Simulation summary

crystal, space group, system, experimental value, method, result
BaYPd2Ga2, P-3m1, -, -, HSE06, lowest optical phonon at the zone centre (negative if imaginary) 55.15 cm⁻¹
trigonal MgZn5Te6, P3m1, -0.8% (10-10) biaxial strain, -, PBEsol, lowest optical phonon at the zone centre (negative if imaginary) 21.87 cm⁻¹
orthorhombic Rb3Na2I5, Immm, -, -, SevenNet-l3i5+D3(BJ) (machine-learned potential), lowest optical phonon at the zone centre (negative if imaginary) 20.38 cm⁻¹
ZnGePAs, R3m, at 1 GPa, -, PET-OMat-S (machine-learned potential), lowest optical phonon at the zone centre (negative if imaginary) 62.50 cm⁻¹
tetragonal SrCd3S4, P4/mmm, -, -, PET-OMAD-S (machine-learned potential), lowest optical phonon at the zone centre (negative if imaginary) 28.97 cm⁻¹
rock-salt ScS, Fm-3m, -0.75% uniaxial strain along [001], -, r2SCAN, lowest optical phonon at the zone centre (negative if imaginary) 313.9 cm⁻¹
trigonal SrGaP, P3m1, -, -, BEEF-vdW, lowest optical phonon at the zone centre (negative if imaginary) 120.3 cm⁻¹
tetragonal TiHfCN, I-4m2, -, -, PBEsol, lowest optical phonon at the zone centre (negative if imaginary) 167.5 cm⁻¹; resistivity from phonons at 300 K (in the basal plane) 16.15 μΩ cm; resistivity from phonons at 300 K (along c) 25.12 μΩ cm; electron-phonon coupling constant λ 0.448; electrons' mean free path at 300 K 6.561 nm
rhombohedral HgPbF6, R-3, -, -, PBEsol, lowest optical phonon at the zone centre (negative if imaginary) 74.56 cm⁻¹
tetragonal ScTi2InN, P4/mmm, -, -, PBEsol, lowest optical phonon at the zone centre (negative if imaginary) 150.1 cm⁻¹
Lu3As2Bi, P-3m1, -, -, HSE06, lowest optical phonon at the zone centre (negative if imaginary) 69.26 cm⁻¹
PtTe2, P-3m1, "-2.4% biaxial strain in the (0001) plane, other dimensions held", -, PBEsol, lowest optical phonon at the zone centre (negative if imaginary) 113.4 cm⁻¹
cubic PtAlSn, F-43m, -, -, PET-OMat-S (machine-learned potential), lowest optical phonon at the zone centre (negative if imaginary) 150.2 cm⁻¹
trigonal Nb4ZrS9Te, P3m1, -, -, rVV10, lowest optical phonon at the zone centre (negative if imaginary) 17.03 cm⁻¹
tetragonal Nb3Ni2, I4/mmm, -, -, PBEsol, lowest optical phonon at the zone centre (negative if imaginary) 98.14 cm⁻¹
Ni2Zn2Ge, P-3m1, -, -, r2SCAN, lowest optical phonon at the zone centre (negative if imaginary) 122.8 cm⁻¹
orthorhombic TlVTe3, C2221, -, -, MACE-MPA-0 (machine-learned potential), lowest optical phonon at the zone centre (negative if imaginary) -26.33 cm⁻¹
famatinite Cu3SbS4, -, [100] axis strained uniaxially by -2%, -, PBEsol, lowest optical phonon at the zone centre (negative if imaginary) 73.95 cm⁻¹
TaRuPt4, F-43m, on the lattice of TaRuNi4, -, MACE-MPA-0 (machine-learned potential), lowest optical phonon at the zone centre (negative if imaginary) -140.9 cm⁻¹
argutite (germanium oxide), -, -, "electronic permittivity = 4.4 (along c), refractive index = 2.05 (tetragonal, rutile); GeO2 (hexagonal, P3121): size of the birefringence = 0.04", r2SCAN, lowest optical phonon at the zone centre (negative if imaginary) 166.5 cm⁻¹; mean electronic relative permittivity 4.008; long-wavelength refractive index (mean over directions) 2.002; birefringence (extraordinary less ordinary index) 0.081
tetragonal CdZnSSe, P-4m2, at the lattice parameters of MgZnSSe, -, N12, lowest optical phonon at the zone centre (negative if imaginary) 27.90 cm⁻¹; mean electronic relative permittivity 6.277; long-wavelength refractive index (mean over directions) 2.506
MoRu2Cu, P4/mmm, -, -, PBEsol, lowest optical phonon at the zone centre (negative if imaginary) 45.67 cm⁻¹
CaZn3SeTe3, R3m, -, -, r2SCAN, lowest optical phonon at the zone centre (negative if imaginary) 21.19 cm⁻¹; mean electronic relative permittivity 6.540; long-wavelength refractive index (mean over directions) 2.557
monoclinic calcium metavanadate (CaV2O6), C2/m, "+1% [001] uniaxial strain, lateral dimensions fixed", -, r2SCAN, lowest optical phonon at the zone centre (negative if imaginary) 111.9 cm⁻¹; mean electronic relative permittivity 3.726; long-wavelength refractive index (mean over directions) 1.930
cubic titanium monoaluminide (TiAl), Fd-3m, -, -, r2SCAN, lowest optical phonon at the zone centre (negative if imaginary) 199.7 cm⁻¹
orthorhombic PbSi4C, Imm2, [010] axis strained uniaxially by -2.4%, -, PBEsol, lowest optical phonon at the zone centre (negative if imaginary) 60.25 cm⁻¹
trigonal Ba3Al2MoO9, P-3m1, at 6 GPa, -, PET-OMAD-S (machine-learned potential), lowest optical phonon at the zone centre (negative if imaginary) 120.8 cm⁻¹
monoclinic Hg2Cd3, C2/m, -, -, PBEsol, lowest optical phonon at the zone centre (negative if imaginary) 52.93 cm⁻¹
tetragonal TiZrNb2Si2, I4mm, -, -, MACE-MPA-0 (machine-learned potential), lowest optical phonon at the zone centre (negative if imaginary) 121.9 cm⁻¹
tetragonal Ta3Mo2Co, P4/mmm, -, -, PBEsol, lowest optical phonon at the zone centre (negative if imaginary) 65.18 cm⁻¹
LaY3Sb2Se2, Pm, -, -, PET-OMAD-S (machine-learned potential), lowest optical phonon at the zone centre (negative if imaginary) 56.76 cm⁻¹
tetragonal Rb2MgH4, I4/mmm, -, -, r2SCAN, lowest optical phonon at the zone centre (negative if imaginary) 77.38 cm⁻¹; mean electronic relative permittivity 3.052; long-wavelength refractive index (mean over directions) 1.747; birefringence (extraordinary less ordinary index) -0.038